First-principles data

1. KCrSe2 (R-3m): WC magnetic moment per atom 0.75 μB per atom; vs observed: saturation moment per atom = 0.6825 μB (in a saturating field, 2 K, vibrating-sample magnetometry)
2. CaInVF6 (P312): r²SCAN+U mean atomic volume 17.7 Å^3/atom
3. monoclinic BaBiGaO4 (P2_1/m): r2SCAN specific heat cv at 298 K 0.298 J/(g K)
4. monoclinic IrPd3B2 (Pm): r2SCAN ωp 4.81 eV, Fermi-surface rms average of vF 6.86 ×10⁵ m/s, resistivity–mean free path product (ρλ) 15.0 ×10⁻¹⁶ Ω m², minimum plasma energy ħω_p 3.59 eV, maximum plasma energy ħω_p 5.54 eV, resistivity–mean free path product along the best axis 11.2 ×10⁻¹⁶ Ω m²
5. zinc-blende CdSe (F-43m), -1.5% biaxial strain in the (111) plane: SevenNet-0 (machine-learned potential) energy relative to the unstrained structure 3.007 meV atom⁻¹, average in-plane stress (tensile positive) -1.086 GPa
6. monoclinic Hg3Se2Te (Cc): PBEsol frequency of the lowest Γ-point optical mode (negative values denote imaginary frequencies) 20.24 cm⁻¹
7. monoclinic Cu2HgSiSeTe3 (Cm): SevenNet-l3i5 (machine-learned potential) frequency of the lowest Γ-point optical mode (negative values denote imaginary frequencies) 33.01 cm⁻¹
8. glassy Sb–Se (53 at.% Sb and 47 at.% Se): r²SCAN+rVV10 (remark: a learned potential made the glass) mass density 5.52 g/cc
9. SnV4O12 (C2), holes: HSE06 with spin–orbit coupling (remark: The holes are so heavy that they may hop rather than move in bands, which the calculation assumes) S (900 K, doping 1e+18 cm⁻³) 850 μV K⁻¹, S (900 K, doping 1e+19 cm⁻³) 651 μV K⁻¹, S (900 K, doping 1e+20 cm⁻³) 453 μV K⁻¹, S (900 K, doping 1e+21 cm⁻³) 258 μV K⁻¹
10. cubic ordered Mg0.25Hg0.75Se (P-43m): PET-OMAD-S (machine-learned potential) frequency of the lowest Γ-point optical mode (negative values denote imaginary frequencies) 12.71 cm⁻¹
11. rhombohedral Ni3PdPt3 (R-3): r2SCAN resistivity–mean free path product along the worst axis 12.7 ×10⁻¹⁶ Ω m², transport spin polarization 48 %
12. cubic KMnF3: r²SCAN+rVV10 crystal cohesive energy 4.44 eV atom⁻¹
13. tetragonal AlGaAs2(100) [zincblende (110)] with an orthorhombic TlI(001) overlayer: r²SCAN+rVV10 ideal work of separation (W_sep) 0.561 J/m^2, shortest distance across the interface 2.67 Å, interface dipole barrier -0.904 eV
14. monoclinic Ba4PtAg (C2/c): r²SCAN+rVV10 asymmetry parameter of the electric field gradient at Ag 0.30
15. orthorhombic Ga5P3Se3 (Pmm2), phosphorus on the selenium site, site 2h at 0.5 0.34 0.73, in the growth that favours it most: r²SCAN with HSE06 band edges (remark: further charges may be stable) defect formation energy at the valence band maximum (q = 0) 0.86 eV, defect formation energy at the valence band maximum (q = -1) 1.24 eV
16. monoclinic Ca2FePtO6 (P2_1/c): r²SCAN+U bulk modulus B 172 GPa
17. orthorhombic IrPdSn2 (Pmc2_1): r2SCAN mean atomic volume 19.4 Å^3/atom
18. rhombohedral SrCa2Ni9 (R-3m): r2SCAN nickel 3d occupation number per atom 8.9, barycentre of the filled part of the Ni 3d band referenced to the Fermi energy -1.75 eV
19. W3MoSi2 (Fmm2), -1% uniaxial strain along [100]: r2SCAN a-axis length 4.854 Å, unit-cell edge length b 8.429 Å, c-axis length 8.436 Å, ρ 13.54 g/cc, average nearest-neighbor distance 2.509 Å, shortest W–X distance (X in the first shell) 2.550 Å
20. orthorhombic Y3MnC3 (Cmcm): r2SCAN average Bader charge of Y 1.71 e, average Bader charge of Mn 0.41 e, average Bader charge of C -1.85 e
21. β-Si3N4, aluminum-titanium pair (Al_Si–Ti_Si): HSE06 complex binding energy ((Al_Si–Ti_Si)^{×} formed from Al_Si^{×} + Ti_Si^{×}, positive = bound) -0.03 eV, complex binding energy ((Al_Si–Ti_Si)′ formed from Al_Si′ + Ti_Si^{×}, positive = bound) 0.02 eV, complex binding energy ((Al_Si–Ti_Si)′′ formed from Al_Si′ + Ti_Si′, positive = bound) -0.69 eV
22. hexagonal LuRhSn (P-62m), Sn-119 Moessbauer spectrometry: r2SCAN Sn Mössbauer shift δ (w.r.t. CaSnO3 or SnO2) 1.65 mm/s, ΔEQ(Sn) -0.93 mm/s, EFG Vzz (Sn) 9.83 ×10²¹ V/m², asymmetry parameter of the electric field gradient at Sn 0.97
23. monoclinic FeF4 (P2_1/c): r²SCAN+U+rVV10 band gap pressure coefficient -2.1 meV/GPa, calculated V(dE_g/dV) 0.06 eV, calculated change in the smallest direct energy gap per unit volumetric strain 0.30 eV, fractional change in magnetic moment per fractional change in volume 0.04, K 26.3 GPa
24. Fd-3m CoCr2O4(100) on P4/nmm TmOI(001): r²SCAN+rVV10 with HSE06 band edges (remark: 4f levels left out) hole barrier from the film into the substrate -0.0206 eV, electron barrier from the substrate into the film -0.180 eV
25. trigonal LaScNi2Sn2 (P-3m1): r2SCAN frequency of the lowest Γ-point optical mode (negative values denote imaginary frequencies) 90.14 cm⁻¹
26. rhombohedral BaIn2PbCl6 (R3): HSE06 calculated minimum direct band gap 4.285 eV, direction-averaged hole mass mh (harmonic mean) 3.711 m_0, GH 4.21 GPa, Hill-averaged Young's modulus 11.38 GPa, c11 21.30 GPa, c12 13.83 GPa
27. orthorhombic BaLa2S4 (Pnma), (102) surface plane, terminated by BaS over Ba: r²SCAN+rVV10 occupied surface-state energy relative to the VBM 0.27 eV, half the trace of the surface stress tensor (tensile positive) 0.3 N/m
28. rhombohedral ordered Mg0.75Cd0.25S0.25Te0.75 (R3m): HSE06 (remark: without LO-TO splitting) maximum zone-center phonon frequency (no LO-TO splitting) 295 cm⁻¹
29. trigonal TiPtS2Se2 (P-3m1): B3LYP calculated minimum direct band gap 0.777 eV
30. glassy indium-oxygen (40 at.% In and 60 at.% O), substitutional gallium impurity at the indium site, mean over sites: r2SCAN (remark: the same calculation in HSE06 failed its lab check; a learned potential made the glass) E(+/0) - E_VBM 0.05 eV
31. CaRu4B4 (P42/n): PBEsol modulus of elasticity in shear 88 GPa, tensile modulus 233 GPa
32. tetragonal ordered V2W0.5Mo2.5 (P4/mmm): r2SCAN elastic tensor component C11 430 GPa, elastic tensor component C12 160 GPa, elastic tensor component C13 158 GPa, elastic tensor component C33 432 GPa, elastic tensor component C44 53.6 GPa, elastic tensor component C66 62.4 GPa